Reported measurements

formula	Néel temperature (measured) [K]
Mn2AlB2 (Cmmm, by magnetisation, resistance and NMR, on single crystals)	313
HoAuSn (F-43m, roughly, from the resistivity and magnetisation, on a single crystal)	1.9
NiC2(SN)2 (C2/m, by magnetic susceptibility, on a powder)	54
DyPtSn (P-62m)	9.5
Nd3RuO7 (P21/m, of the Ru moments, by heat capacity, for Ru)	19